At the r²SCAN+U level, VO$_2$ (C2/c) shows a Curie temperature of 81 K, a mean field temperature of 126 K, a Curie Weiss temperature of 126 K, a magnon bandwidth of 113 meV, a spin wave stiffness of 86 meV Å² and an exchange stiffness of 1.0 pJ/m. Experimentally, VO2 (P42/mnm) has a Curie-Weiss temperature of -629 K (fit above the metal-insulator transition).

At the r2SCAN level, Y$_3$ONSe$_2$ (C2/m) shows an electrons per atom (filled shells, Y 4d) of 1.6, a band centre from the valence band top (filled shells, Y 4d) of -2.43 eV, an electrons per atom (filled shells, O 2p) of 4.9, a band centre from the valence band top (filled shells, O 2p) of -3.05 eV, an electrons per atom (filled shells, N 2p) of 4.1 and a band centre from the valence band top (filled shells, N 2p) of -1.12 eV.

At the LDA level, Te (P3$_1$21) (under 2 GPa pressure) shows a volume of 29.8 Å³ per atom. As measured, Te (P3121) at ambient pressure has a volume of 34.00 Å³/atom (diffraction).

According to sX-LDA, BaSrO$_4$ (C2/m) (under 12 GPa pressure) has an onset of strong absorption (10 per μm) of 7.863 eV, a reflectance at 589 nm of 9.714 %, a refractive index at 589 nm of 1.906, an extinction coefficient at 589 nm of 0.000, a refractive index at 193 nm of 2.122 and an extinction coefficient at 193 nm of 0.038.

According to r2SCAN, Mg$_4$Rh$_7$Sb$_6$ (Im$\bar{3}$m) has a formation energy of -0.58 eV per atom.

According to r²SCAN+SOC, TiIr (Cmmm) has a volume of 14.8 Å³ per atom. Measurements on TiIr (P4/mmm) find a volume of 14.74 Å³/atom (diffraction).

At the HSE06 level, PbTi$_3$O$_7$ (R$\bar{3}$m) shows a formation energy of -2.75 eV per atom.

At the r2SCAN level, a L21 Ni$_2$FeGa(111) slab (outermost layer a half-occupied layer of Ga, subsurface Ni) shows a tensile surface stress averaged over directions of 2.3 N/m.